Computed values

Q: What does GGA-PBEsol give for lanthanum ditelluride (C2/m) (remark: without LO-TO splitting)?
A: The maximum zone-center phonon frequency (no LO-TO splitting) is 150 cm⁻¹.

Q: What does HSE give for Ga4InAs5 (I-4m2) (remark: without LO-TO splitting)?
A: The maximum zone-center phonon frequency (no LO-TO splitting) is 277 cm⁻¹.

Task: estimate the r²SCAN result for NdOsSi₃ (I4mm) (remark: without LO-TO splitting).
Answer: maximum zone-center phonon frequency (no LO-TO splitting) 409 cm⁻¹

Q: What does r2SCAN+U+rVV10 give for Rb3Mn2Br2Cl5 (I4/mmm) (remark: without LO-TO splitting)?
A: The maximum zone-center phonon frequency (no LO-TO splitting) is 248 cm⁻¹.

Q: What does GGA-PBEsol give for Ti6O (P-31m) (+1.2% uniaxial strain along [0001]) (remark: without LO-TO splitting)?
A: The maximum zone-center phonon frequency (no LO-TO splitting) is 512 cm⁻¹.

Q: What does r²SCAN give for Cs₂ThCl₄IBr (Cm) (remark: without LO-TO splitting)?
A: The maximum zone-center phonon frequency (no LO-TO splitting) is 283 cm⁻¹.

Q: What does r²SCAN give for ilmenite nickel titanium trioxide (remark: without LO-TO splitting)?
A: The maximum zone-center phonon frequency (no LO-TO splitting) is 695 cm⁻¹.
Experiment gives it a highest zone-centre phonon of 705 cm⁻¹ (powder, Raman spectroscopy).

Task: estimate the PET-OMat-S (machine-learned potential) result for Ti₄Ga₂S (C2/m) (remark: without LO-TO splitting).
Answer: maximum zone-center phonon frequency (no LO-TO splitting) 435 cm⁻¹

Task: estimate the r2SCAN+rVV10 result for Rb₃OI (P6₃/mmc) (remark: without LO-TO splitting).
Answer: maximum zone-center phonon frequency (no LO-TO splitting) 320 cm⁻¹

Q: What does GGA-PBEsol give for TiVMo₂O₆ (R3) (remark: doubtful: it relaxed to a cell whose proportions differ from the given one's by over 8%; without LO-TO splitting)?
A: The maximum zone-center phonon frequency (no LO-TO splitting) is 622 cm⁻¹.

Q: What does r²SCAN give for Ba₂ScFeO₆ (Fm3̄m) (remark: not the ground state; without LO-TO splitting)?
A: The maximum zone-center phonon frequency (no LO-TO splitting) is 704 cm⁻¹.

Q: What does GGA-PBEsol give for Rh₄Ir (R3̄m) (remark: without LO-TO splitting)?
A: The maximum zone-center phonon frequency (no LO-TO splitting) is 243 cm⁻¹.

Q: What does rVV10 give for cobalt disilicide (P4/mmm) (remark: without LO-TO splitting)?
A: The maximum zone-center phonon frequency (no LO-TO splitting) is 500 cm⁻¹.

Q: What does MACE-MPA-0 (machine-learned potential) give for CaB₂S₄ (Cccm) (remark: without LO-TO splitting)?
A: The maximum zone-center phonon frequency (no LO-TO splitting) is 672 cm⁻¹.

Task: estimate the r²SCAN result for Rb₂PdH₆ (Fm3̄m) (+0.8% uniaxial strain parallel to [110]) (remark: without LO-TO splitting).
Answer: maximum zone-center phonon frequency (no LO-TO splitting) 1966 cm⁻¹

Task: estimate the rVV10 result for C₆N₆O₃ (P6₃/m) (under 4 GPa pressure) (remark: without LO-TO splitting).
Answer: maximum zone-center phonon frequency (no LO-TO splitting) 2190 cm⁻¹